First-principles data

1. Pb2Cd(BO3)2 in P-3, (0001) surface, against: CdTe: band alignment (HSE06, as a correction to r2SCAN+rVV10) barrier for electrons from CdTe by HSE06 at the most stable face 3 eV, barrier for holes from CdTe by HSE06 at the most stable face -0.28 eV, limiting barrier from CdTe by HSE06 -0.28 eV
2. ordered GaSe0.75S0.25 in Pm: vdW-DF-cx density 4.79 g/cm³, energy above competing phases 5 meV/atom
3. Ga6S7 in P3m1: HSE06 computed least direct gap 2.56 eV, density 3.50 g/cm³
4. Hf2Zr in Pmma: r²SCAN density 11.10 g/cm³, energy above competing phases 13 meV/atom, cohesive energy 6.14 eV/atom, states at Fermi level 0.61 per eV per atom
5. Cd2VO3(PO4) in P21: r2SCAN+U formation energy -2.12 eV per atom
6. Janus PtSSe in P3m1, sheet, 3 layers: optB88-vdW cleavage energy 0.52 J/m²
7. CuNb3S6 in P3m1: r²SCAN net magnetic moment 0.08 μB per atom
8. bcc Li, at 3 GPa: GGA-PBE (remark: doubtful) mean linear thermal expansion coefficient at 300 K 21.22 10⁻⁶/K, mean Grüneisen parameter at 300 K 0.694 [experimental value: Li (Im-3m) at ambient pressure: Grüneisen parameter = 0.9 (298 K); Li (bcc, Im-3m) at ambient pressure: linear thermal expansion coefficient = 46 10⁻⁶/K (300 K)]
9. GaP grown in a hydrogen ambient (10^−3.5 bar, 900 °C, anion share 0.8) with Be at a doping level of 10^18.1 cm⁻³ and given a post-growth anneal at 350 °C: HSE (33% exact exchange) defect and phase energies in mass action supersaturation -0.158 eV
10. BaCrH3 in Pm-3m: r2SCAN+rVV10 density 4.78 g/cm³, energy above competing phases 144 meV/atom, cohesive energy 2.92 eV/atom, states at Fermi level 0.19 per eV per atom
11. LiTlGe in F-43m: LDA bulk modulus 46 GPa
12. Mn3O(CN2)2 in R-3m: r²SCAN density 3.91 g/cm³, energy above competing phases 25 meV/atom, cohesive energy 5.31 eV/atom
13. ScTeI in Pmmn: vdW-DF3-opt2 net magnetic moment 0.00 μB per atom
14. Zr6PtCd in Pm-3: r²SCAN formation energy -0.33 eV per atom
15. BaNb2O4 in Pbcm: r²SCAN volume 14.3 Å³ per atom
16. Ba2IrC2 in P-3m1, wavelength: 633, thickness: 10: PBE, from the optical spectrum plasma energy of the free electrons 3.40 eV
17. CaMgAg2 in Fm-3m: r²SCAN density 5.37 g/cm³, energy above competing phases 35 meV/atom, cohesive energy 2.61 eV/atom, states at Fermi level 0.46 per eV per atom
18. Ni3Fe3O8 in R-3m, transition: Curie: r2SCAN linear response, Monte Carlo Curie temperature by linear response 800 K
19. TeO2 in P21/c: GGA-PBE density 5.20 g/cm³, energy above competing phases -92 meV/atom, cohesive energy 3.87 eV/atom [experimental value: TeO2 (P41212): cohesive energy = 3.57 eV per atom (heats of formation); TeO2 (tetragonal, P41212): density = 5.99 g/cm³ (298 K, X-ray density)]
20. CaScIr5P2 in P4/mmm, wavelength: 450, thickness: 10: GGA-PBEsol least plasma energy over polarisations 3.50 eV, reflectance at 450 nm 53 %, plasmonic quality −ε1/ε2 at 450 nm 0.00, lightness L* 78, redness a* 1, yellowness b* 0.00
21. CsI2F in P4/mmm: G0W0 with spin-orbit coupling computed band gap 3.09 eV
22. BaLaAl4 in P-3m1: r²SCAN computed band gap 0.00 eV
23. δ-AuSn in P63/mmc: GGA-PBE density of states within about 0.2 eV of the Fermi level 0.336 states/eV per atom, mean Fermi velocity 11.26 10⁵ m/s
24. RuNiAl2 in P4/mmm: r²SCAN (remark: doubtful: it includes the strain energy of another functional's geometry) formation energy -0.74 eV per atom
25. SnAsI in R3m: a calculation of effective masses (r2SCAN on HSE06+D3's structure, without spin-orbit coupling) hole mass in the lightest direction 0.47 mₑ, hole mass in the heaviest direction 1.69 mₑ, holes' distance to the next band at their edge 0.00 eV, electrons' least distance to the next band, among the states near their edge 1.33 eV, holes' least distance to the next band, among the states near their edge 0.00 eV
26. t-Te: MS2 (remark: doubtful: the gap is so narrow that the bands may be crossed or inverted) computed band gap 0.11 eV [experimental value: band gap = 0.33 eV]
27. NaMnSe2 in Pm: r2SCAN+rVV10 density 4.00 g/cm³, energy above competing phases 190 meV/atom, cohesive energy 3.32 eV/atom
28. LiSiBO4 in I-4: r²SCAN density 2.77 g/cm³, energy above competing phases -12 meV/atom
29. CaMgAsI in P-3m1: HSE06+D3 computed band gap 2.50 eV
30. Ru3AlC in Pm-3m: r2SCAN, for the best-conducting or the mean polarisation energy of the lowest plasmon for the best-conducting or the mean polarisation 15.65 eV
31. Cs2NaGaAs2 in Ibam: GGA-PBE density 4.27 g/cm³, energy above competing phases -37 meV/atom, cohesive energy 2.35 eV/atom
32. CsRh4Pb4 (100) in I4/m, another cut: GGA-PBE surface energy 0.46 J/m²